Simulation summary

## Sr<sub>2</sub>ZnS<sub>2</sub>F<sub>2</sub> in P-4m2, #115
r²SCAN results
cell volume per atom: 19.1 Å^3/atom

## Zr<sub>2</sub>Ru<sub>5</sub>GaB<sub>2</sub> in P4/mbm, #127
r²SCAN results
CIELAB lightness L*: 74
CIE 1976 a* coordinate: 2
colour coordinate b*: -2
metric chroma C*<sub>ab</sub>: 3

## Nb<sub>2</sub>Rh<sub>2</sub>Pd in C2/m, #12
r²SCAN results
cell volume per atom: 15.6 Å^3/atom

## Cu<sub>2</sub>ZnSiSe<sub>2</sub>S<sub>2</sub> in C2, #5
HSE06 results
calculated VBM–CBM gap: 2.06 eV

## gamma-Ni<sub>2</sub>SiO<sub>4</sub>, at 5 GPa
HLE17 results
maximum site-projected spin moment: 1.594 μ_B
observed: Ni2SiO4 (Pnma) at ambient pressure: ordered moment = 2.03 μB (for Ni, 2 K, neutron powder diffraction)

## ordered GaP<sub>0.25</sub>As<sub>0.5</sub>Sb<sub>0.25</sub> in I-4, #82
GFN1-xTB (tight binding) results
Hill shear modulus: 29.46 GPa
Young's modulus (Voigt–Reuss–Hill average): 75.85 GPa
C11: 86.96 GPa
C12: 45.90 GPa
C13: 45.87 GPa
C33: 86.00 GPa

## K2SrNiF6 in Pmmn
r²SCAN+U results
principal component of the electric field gradient at the potassium site: 1.30 ×10²¹ V/m²
asymmetry parameter η of the K EFG tensor: 0.60
K quadrupolar coupling constant C<sub>Q</sub> (absolute value): 1.90 MHz
highest-frequency K NQR line: 1.01 MHz
principal component of the electric field gradient at the strontium site: -5.04 ×10²¹ V/m²
asymmetry parameter η of the Sr EFG tensor: 0.68

## Ca<sub>3</sub>WO<sub>6</sub> in R-3, #148, nitrogen substitutional on oxygen (NO), site 18f at 0.03 0.18 0.9
HSE06 results
remark: further charges may be stable
triple donor level (3+/2+) above E<sub>v</sub>: 0.45 eV
triple donor level (3+/2+) below E<sub>c</sub>: 4.42 eV
double donor level (2+/+) above E<sub>v</sub>: 1.69 eV
double donor level (2+/+) below E<sub>c</sub>: 3.19 eV
transition level (+/-) above E<sub>v</sub>: 1.92 eV
transition level (+/-) below E<sub>c</sub>: 2.95 eV

## Y<sub>2</sub>MnFe in R3m, #160
r²SCAN + SOC results
spin magnetization μ₀M: 0.06 T

## Sn<sub>2</sub>SiS<sub>4</sub> in P2<sub>1</sub>/c, #14, holes
r²SCAN + SOC results
Seebeck coefficient S at T = 900 K and doping concentration 1e+18 cm⁻³: 742 uV/K
Seebeck coefficient S at T = 900 K and doping concentration 1e+19 cm⁻³: 544 uV/K
Seebeck coefficient S at T = 900 K and doping concentration 1e+20 cm⁻³: 346 uV/K
Seebeck coefficient S at T = 900 K and doping concentration 1e+21 cm⁻³: 151 uV/K

## Al<sub>6</sub>N<sub>3</sub>P<sub>2</sub>As in Pm, #6
MS-PBEl results
remark: doubtful: it includes the strain energy of another functional's geometry
formation enthalpy: -0.74 eV per atom

## ZrMoS2Te2 in Cm, sheet, 2 layers
r²SCAN+D3(BJ) results
cleavage energy: 0.46 J m⁻²